Calculated properties

1. rhombohedral Ca3SiO5: DFT (r2SCAN) αa (300 K) 8.0 10⁻⁶/K, αb (300 K) 8.0 10⁻⁶/K, c-axis CTE at 300 K 10.6 10⁻⁶/K
2. scandium chromium oxide (ScCrO3) (R3c): r2SCAN+U net magnetization 0.00 Bohr magnetons per atom
3. ilmenite-type NbLiO3 (R-3), missing oxygen atom (V_O), in the growth that favours it most: r2SCAN with HSE06 band edges (remark: further charges may be stable) formation energy E_f of the defect with charge +2 for a Fermi level at the top of the valence band -5.50 eV, formation energy E_f of the defect with charge +1 for a Fermi level at the top of the valence band -1.69 eV, formation energy E_f of the defect with charge 0 for a Fermi level at the top of the valence band 2.25 eV
4. strontium platinum arsenide (SrPt2As2) (I4/mmm), (102) slab: DFT (r2SCAN) (remark: perhaps lowered by a distortion) surface energy σ 0.42 J m-2
5. orthorhombic BaTiO3(010) deposited on cubic GaAs(110): r2SCAN+rVV10 work of separation W_sep 1.14 J m-2, shortest nearest-neighbour distance across the interface 1.97 angstrom, dipole potential step across the interface -1.69 eV
6. AgPtF6 (C2/c): DFT (r2SCAN) EFG Vzz (Ag) -20.4 ×10²¹ V/m², Ag quadrupolar asymmetry parameter ηQ 0.06
7. rubidium gallium chromium oxide (RbGaCr2O8) (C2/m), substitutional silicon impurity at the gallium site (Si_Ga): r2SCAN with HSE06 band edges (remark: further charges may be stable) emission FWHM at 300 K for hole capture in charge state 0 0.63 eV
8. cesium yttrium zinc selenide (CsYZnSe3) (Cmcm): rev-vdW-DF2 a 4.139 angstrom, lattice parameter b 15.788 angstrom, c 10.897 angstrom [measured: a = 4.141, b = 15.815, c = 10.928 Å (153 K, diffraction, on the paper's own axes)]
9. Sc6MoSb2 (P-62m): DFT (r2SCAN) bulk elastic modulus 77 GPa
10. CaZrHf2O7 (C2): hybrid DFT (HSE06) electron effective mass 0.50 m0
11. CaGa2O4 (P21/c), Ca on Ga's site, site 4e at 0.3 0.1 0.89: hybrid DFT (HSE06) (+/−) transition level above the valence band 1.51 eV, (+/−) transition level below the conduction band 3.37 eV
12. bismuth tin tantalum oxide (BiSnTaO6) (P-31c): DFT (r2SCAN) EFG Vzz (Ta) 10.9 ×10²¹ V/m², Ta quadrupolar asymmetry parameter ηQ 0.00, magnitude of the Ta quadrupole coupling constant 833 MHz, maximum tantalum nuclear quadrupole resonance (NQR) frequency 178 MHz, EFG Vzz (O) -4.67 ×10²¹ V/m², O quadrupolar asymmetry parameter ηQ 0.94
13. CeLu3Ru3 intermetallic (R3m): DFT (r2SCAN) mean net atomic charge of Ce from Bader analysis 0.91 e, mean net atomic charge of Lu from Bader analysis 1.36 e, mean net atomic charge of Ru from Bader analysis -1.66 e
14. cesium thulium cobalt sulfide (CsTmCoS3) (Cmcm), at 600 K: r2SCAN+rVV10 median velocity of phonons carrying heat along the best-conducting direction 1.4 km/s, median τ of heat-carrying phonons along the κ_max direction 4.6 ps
15. Al4NP3 (Amm2), +0.75% biaxial strain in the (001) plane: DFT (r2SCAN) E_strained − E_unstrained 0.894 meV atom⁻¹, mean in-plane normal stress in the tension-positive convention 1.095 GPa
16. TiFeCo2 (Fm-3m): DFT (r2SCAN) rigidity modulus 104 GPa, elastic modulus 262 GPa
17. CaOBr (C2/m): r2SCAN+D3(BJ) enthalpy of formation -2.34 eV/atom
18. Sn2FeO2Cl2 (C2/m): r2SCAN+U+rVV10 magnitude of the O quadrupole coupling constant 1.08 MHz, maximum oxygen nuclear quadrupole resonance (NQR) frequency 0.312 MHz, EFG Vzz (Cl) 1.68 ×10²¹ V/m², Cl quadrupolar asymmetry parameter ηQ 0.45, magnitude of the Cl quadrupole coupling constant 3.33 MHz, maximum chlorine nuclear quadrupole resonance (NQR) frequency 1.72 MHz
19. Zn3BeSe4 (P-43m): DFT (r2SCAN) nearest-neighbour Be–Se distance 2.27 angstrom, nearest-neighbour Zn–Se distance 2.44 angstrom
20. MoBaAsO6 (P312): r2SCAN+U energy separation to the next valence band of the same spin 1.44 eV
21. indium telluride (InTe) (P6_3/mmc), (0001) slab, Te-terminated, with In beneath: r2SCAN+rVV10 surface energy σ 0.12 J m-2
22. Mg2Ni3Zn intermetallic (R-3m): DFT (r2SCAN) nearest-neighbour Ni–Zn distance 2.40 angstrom, nearest-neighbour Mg–Ni distance 2.82 angstrom
23. iron tantalum sulfide (FeTa3S6) (P6_322), neutral missing iron atom (V_Fe), Fe-rich: DFT (r2SCAN) unrelaxed defect formation energy 0.73 eV, net moment change 3.1 Bohr magnetons
24. VO2F (Pnma), holes: r2SCAN with spin–orbit coupling max. power factor/τ (T = 300 K) 19 ×10¹⁰ W/(m K² s), max. power factor/τ (T = 600 K) 36 ×10¹⁰ W/(m K² s), max. power factor/τ (T = 900 K) 46 ×10¹⁰ W/(m K² s)
25. CoPa2MoO8 (I-4): r2SCAN+U magnitude of ms(Co) with SOC 2.60 Bohr magnetons, magnitude of ms(Mo) with SOC 1.07 Bohr magnetons, total spin magnetic moment with spin-orbit coupling 1.00 μB per formula unit
26. ζ-Mn2N (Pbcn), dilute O solute on N's site: DFT (r2SCAN) (remark: with a chemical potential of -1.41 eV for the replaced atom) enthalpy of dissolution of the solute from its elemental form -2.96 eV
27. ordered Zn0.5Cd0.5Se (Cmmm): Stillinger-Weber (force field) highest phonon frequency at q = 0 for the cell used in the calculation 353.2 cm-1, CdSe–ZnSe mixing energy (P42/mnm endmembers as reference) 8.385 meV atom⁻¹
28. marshite (CuI): HSE06+D3 calculated direct gap Eg^dir 2.74 eV, calculated band gap including spin-orbit coupling 2.51 eV, volumetric mass density 5.96 g/cm3, decomposition energy ΔEd (compound minus competing phases) -55 meV atom⁻¹ [measured: band gap 2.95 eV (298 K), band gap 3.12 eV (γ, zincblende, 0 K, direct), density 5.62 g/cm³ (marshite, 298 K)]
29. nickel gallium aluminum sulfide (NiGaAlS4) (P4_122): r2SCAN+rVV10 net magnetization 0.00 Bohr magnetons per atom
30. La3ZrSb5 (P63/mcm), (0001) surface, ending in La3Sb3 over ZrSb2: r2SCAN+rVV10 E_vac − EF 3.62 eV
31. glassy Si40N40O20, substitutional ruthenium impurity at the silicon site (Ru_Si), mean over sites, Fermi level at the valence band's top, against hcp Ru and Si: DFT (r2SCAN) (remark: the same calculation in HSE06 failed its lab check in oxides; a learned potential made the glass) formation energy of the +2 charge state 5.96 eV, formation energy of the +1 charge state 5.33 eV, formation energy of the 0 charge state 5.87 eV, formation energy of the -1 charge state 7.46 eV, formation energy of the -2 charge state 10.50 eV
32. CaLa2Te4 (Cmcm): r2SCAN+rVV10 mean atomic volume 36.9 Å^3/atom